Computed values

r²SCAN+rVV10 gives C14H13NO5 in P-1 an occupation n_2p per N atom of 3.4 and an occupied N 2p band centre relative to the VBM of -6.19 eV. r²SCAN gives In4AlSb5 in I-4m2 a lowest zone-centre optic mode frequency (negative when imaginary) of 36.75 cm-1. r²SCAN gives La3GaCrS7 in P63 a ΔE_hull of 0.0 meV per atom, an atomisation energy per atom of 5.16 eV atom⁻¹ and a calculated density of 4.60 g/cc. r²SCAN gives ScV2Al4 in I4/mmm an average Bader charge of Sc of 1.45 e, an average Bader charge of V of 0.27 e and an average Bader charge of Al of -0.50 e. MACE-MPA-0 (machine-learned potential) gives a neutral Ta vacancy in TiTaCo2 in P4/mmm (32-atom cell, from the pure elements) a formation energy E_f of 2.14 eV. r²SCAN+rVV10 predicts that Ta3TeI7 in P3m1 has a ΔE_hull of 0.0 meV per atom, an atomisation energy per atom of 3.98 eV atom⁻¹, a calculated density of 7.35 g/cc and a ΔE_f with SOC of -0.537 eV atom⁻¹. GGA-PBEsol gives a neutral Te vacancy in Mg2Cd2S3Te in Cmmm (32-atom cell) a DOS near E_F (about ±0.4 eV) of 0.110 states/eV per atom. r²SCAN predicts that 1T-LiTiS2 in P-3m1 has a V_zz at the Li nucleus of -0.03 ×10²¹ V/m², a V_zz at the Ti nucleus of -2.20 ×10²¹ V/m², a η_Q(Ti) of 0.00, a magnitude of e²qQ/h at the Ti site of 13.1 MHz, a frequency of the uppermost Ti NQR line of 2.81 MHz and a V_zz at the S nucleus of -0.34 ×10²¹ V/m². r²SCAN+U predicts that Mn2VSbO6 in P21/c has a bulk modulus divided by modulus of rigidity of 2.24, a longitudinal sound velocity v_L of 7.18 km s⁻¹, a sound velocity v_T (shear mode) of 3.80 km s⁻¹, an average speed of sound of 4.25 km s⁻¹, a Debye temperature θ_D of 572 K and a κ_min of 1.7 W/(m·K). HSE gives CsRbGa3 in I4/mmm a calculated minimum direct band gap of 0.45 eV, a calculated band-gap energy (incl. SOC) of 0.25 eV and a calculated lowest direct bandgap including spin-orbit interaction of 0.43 eV. r²SCAN+SOC gives electrons in Zn3BeSe4 in P-43m a Seebeck coefficient S at T = 600 K and doping concentration 1e+18 cm⁻³ of -353 μV/K, a Seebeck coefficient S at T = 600 K and doping concentration 1e+19 cm⁻³ of -169 μV/K and a Seebeck coefficient S at T = 600 K and doping concentration 1e+20 cm⁻³ of -52 μV/K. r²SCAN predicts that Li2Th(AsO4)2 in P21/c has a pressure coefficient of the band gap dE_g/dP of 32.7 meV/GPa, a calculated V(dE_g/dV) of -2.13 eV, a calculated hydrostatic deformation potential of the lowest direct gap (dE/d ln V) of -2.13 eV and a K of 65.2 GPa. rVV10 gives 3R-MoTe2 in R3m a lowest zone-centre optic mode frequency (negative when imaginary) of 111.9 cm-1, a Tr(κ_L)/3 at 300 K of 13.76 W/(m·K), a 300 K lattice thermal conductivity (LTC) transverse to the c axis of 19.45 W/(m·K) and a κ_l,avg (300 K, no isotope scattering) of 14.55 W/(m·K). In experiments on MoTe2 (P63/mmc), the thermal conductivity is 2.5 W/(m K) (single crystal, along c, 300 K, TDTR) and the thermal conductivity is 19 W/(m K) (single crystal, in the basal plane, 300 K, beam-offset TDTR). r²SCAN predicts that Zr2Pd3Cu in P4mm (remark: metallic, and in good metals electrons carry most of the heat) has a Wiedemann–Franz electronic thermal conductivity at 300 K of 65 W/(m·K), a bulk modulus divided by modulus of rigidity of 2.64, a longitudinal sound velocity v_L of 5.04 km s⁻¹, a sound velocity v_T (shear mode) of 2.53 km s⁻¹, an average speed of sound of 2.84 km s⁻¹, a Debye temperature θ_D of 330 K and a κ_min of 0.86 W/(m·K). HSE gives alpha-cristobalite GeO2 in P41212 a volume of 15.6 Å³/atom. When GeO2 (P42/mnm) is measured, the volume is 9.22 Å³/atom (diffraction). r²SCAN+SOC gives a Si dopant on an As site (SiAs) (site 1 of 4) in Ga2AlAs2Sb in P3m1 (site fraction 1/12) a substitution energy E_sub of 1.39 eV.